Simulation summary

r2SCAN gives La2Pt6SiSb (Pmmn, no. 59) a La 5d PDOS per atom integrated over occupied states of 1.9, an EF-referenced center of mass of the occupied La 5d partial DOS of -3.18 eV, a La 4f PDOS per atom integrated over occupied states of 0.2, an EF-referenced center of mass of the occupied La 4f partial DOS of -2.47 eV, a Pt 5d PDOS per atom integrated over occupied states of 9.0 and an EF-referenced center of mass of the occupied Pt 5d partial DOS of -3.50 eV.
AM05 gives a neutral silicon vacancy (site 2 of 5) in GeSi8C3 (Pmm2, no. 25) (48-atom cell) a DOS within ~0.4 eV of EF of 0.187 states/eV per atom.
vdW-DF-C09 gives ordered Al0.8Ga0.2N (I-4m2, no. 119) (remark: doubtful: it includes the strain energy of another functional's geometry) a formation energy per atom of -1.52 eV per atom.
r2SCAN gives VMoB2 (Pmc2_1, no. 26) a density of states at the Fermi level of 0.48 per eV per atom.
r2SCAN gives Ag9Ga2Sn (P4/mmm, no. 123) an unscreened free-electron (Drude) plasma energy of 7.39 eV, a minimum Drude plasma frequency over polarization directions of 6.82 eV, a LSPR quality factor −ε′/ε″ (λ = 633 nm) of 3.8, a total solar absorptance of an opaque surface of 17 %, a light transmittance τv of a 10 nm layer of 46 % and a spectral width of the hyperbolic regime of 0.00 eV.
r2SCAN+rVV10 gives Sr2GaAsSe5 (Cmc21) an electron effective mass me* along the a direction of 0.17 m0, a me*[001] of 1.2 m0 and an electron mass parallel to the b-axis of 2.2 m0.
r2SCAN predicts that Ca3GaN3 (R3m) has a hull distance of 94 meV/atom, a cohesive energy of 4.22 eV per atom and a theoretical density of 3.28 g/cm3.
HSE06 gives KPa2O5F (P4/mmm, no. 123) a calculated Eg of 5.05 eV.
HISS predicts that WC-type ZrS (-1% biaxial strain in the (10-10) plane) has an energy relative to the unstrained structure of 3.453 meV/atom and a direction-averaged in-plane stress σip (positive for tension) of -3.201 GPa.
r2SCAN with HSE06 band edges gives a zirconium dopant on an yttrium site in YAlF6 (Fm-3m, no. 225) a (0/+) donor level above the valence band of 7.25 eV, a (0/+) donor level below the conduction band of 2.31 eV, a (-/0) acceptor level above the valence band of 9.25 eV and a (-/0) acceptor level below the conduction band of 0.31 eV.
HSE06 predicts that indium β-alumina (InAl11O17) has a calculated Eg of 4.74 eV.
PET-MAD-S 1.6 (machine-learned potential) gives VSi (P2_13, no. 198) an average volume per atom of 13.0 Å3/atom.
PBEsol predicts that Cs2SiGeH6 (Pm, no. 6) (on the lattice of Rb2SiGeH6) has a lowest zone-center optical phonon frequency (negative if imaginary) of 31.23 cm-1, a mean clamped-ion dielectric constant of 4.356 and a static refractive index n(0) averaged over directions of 2.087.
r2SCAN + spin-orbit coupling predicts that p-type carriers in ordered BaTe0.5Se2.5 (Cm, no. 8) (remark: The undoped crystal's own electrons and holes change the coefficient by 10 μV/K or more up to 10¹⁸ per cm³ at 600 K and up to 10¹⁹ at 900 K, and the second set's often at heavier doping and lower temperature too. Those values, of which some even have their sign reversed, hang on the gap, and on giving electrons and holes the same relaxation time. r2SCAN usually makes a gap too narrow. HSE06 gives these bands a gap of 0.99 eV) has a thermoelectric power at 900 K and a carrier density of 1e+18 cm⁻³ of -21 μV K⁻¹, a thermoelectric power at 900 K and a carrier density of 1e+19 cm⁻³ of 387 μV K⁻¹, a thermoelectric power at 900 K and a carrier density of 1e+20 cm⁻³ of 298 μV K⁻¹ and a thermoelectric power at 900 K and a carrier density of 1e+21 cm⁻³ of 125 μV K⁻¹.
r2SCAN predicts that FeIrGa (P-62m, no. 189) has a modulus of elasticity in shear of 69.3 GPa, an elastic modulus of 185 GPa, a Poisson's ratio ν of 0.34, a theoretical density of 12.6 g/cm3, a bulk modulus under hydrostatic loading of 187 GPa and a Ranganathan–Ostoja-Starzewski anisotropy index of 0.46.
r2SCAN+rVV10 shifted to the HSE06 gap predicts that MgMoPoO6 (P21212) has a direct-transition absorption onset at α = 1 × 10⁴ cm⁻¹ of 4.35 eV, a calculated absorption edge offset above Eg of 0.18 eV, a direct-transition absorption onset at α = 10 × 10⁴ cm⁻¹ of 4.50 eV, a 589 nm absorption coefficient due to k-conserving transitions of 0.00 per μm and a theoretical maximum power conversion efficiency of a 0.5 μm thick solar cell from direct absorption of 0.0 %.
r2SCAN with HSE06 band edges gives interstitial hydrogen in corundum-type In2S3 a (0/+) donor level above the valence band of 1.39 eV and a (0/+) donor level below the conduction band of 0.00 eV.
DSH predicts that C10H16N4O4 (P2_1/c, no. 14) (at 2 GPa) has a calculated direct band gap of 6.933 eV.
HSE06 predicts that Cs4MnF6 (R-3c, no. 167) has a calculated smallest valence-to-conduction band separation at the same k-point of 4.54 eV.
r2SCAN gives BaSnSSe (Pmm2, no. 25) an effective mass of electrons of 0.48 m0.
PBEsol gives K2NaSbO4 (I-4) a bulk modulus K of 27 GPa.
PBE0 predicts that the lanthanum–hydrogen complex (La_{Hf}–H_{i}) in monoclinic HfO2 (P2_1/c, no. 14) (remark: the host may rearrange around La_Hf–H_i(+2)) has a (+/2+) double donor level above the valence band of 0.63 eV.
HSE06 gives GeO2 (Ama2, no. 40) a calculated Eg of 5.72 eV. Experimentally, GeO2 (rutile, P42/mnm) has a band gap of 4.68 eV (10 K, optical absorption).
r2SCAN predicts that Sc4C2ON (I-4m2, no. 119) has an interband imaginary permittivity ε″ at 0.5 eV of 21, an interband imaginary permittivity ε″ at 0.75 eV of 16, an interband imaginary permittivity ε″ at 1 eV of 10, an interband imaginary permittivity ε″ at 1.25 eV of 8.7, an interband imaginary permittivity ε″ at 1.5 eV of 7.5 and an interband imaginary permittivity ε″ at 2 eV of 6.5.
HSE06 predicts that Co on W's site in La6WO12 (R-3) (remark: further charges may be stable) has a (4-/3-) transition level above the valence band of 2.66 eV and a (4-/3-) transition level below the conduction band of 1.90 eV.
r2SCAN gives Y2RhCuAl4 (Amm2, no. 38) a modulus of elasticity in shear of 57.5 GPa, an elastic modulus of 143 GPa, a Poisson's ratio ν of 0.25, a theoretical density of 5.07 g/cm3, a bulk modulus under hydrostatic loading of 92.1 GPa and a Ranganathan–Ostoja-Starzewski anisotropy index of 0.59.
r2SCAN predicts that K2MgZnP2 (Ibam) has a minimum Zn–P interatomic distance of 2.53 angstrom, a minimum Mg–P interatomic distance of 2.60 angstrom and a minimum K–P interatomic distance of 3.21 angstrom.
r2SCAN+rVV10 gives Na2Ag2PaTe4 (C2/m, no. 12) a hole effective mass mh* at 3° from [100] of 48 m0.
r2SCAN predicts that double perovskite NaLa2RuO6 has a formation energy per atom of -2.65 eV per atom.
r2SCAN+rVV10 gives P6/mmm LaZn5(10-10) on P63mc CdS(10-10) a shortest distance across the interface of 2.64 angstrom and an interface dipole potential of -1.41 eV.
HSE06 predicts that the bismuth self-interstitial in Ba2Bi2O5 (P2_1/c, no. 14) has a (+/3+) transition level above the valence band of 1.72 eV and a (+/3+) transition level below the conduction band of 1.28 eV.
r2SCAN+rVV10 gives LiYNpS4 (Imma, no. 74) a hull distance of 47 meV/atom, a cohesive energy of 5.28 eV per atom, a theoretical density of 4.40 g/cm3 and a SOC-corrected formation energy of -1.965 eV per atom.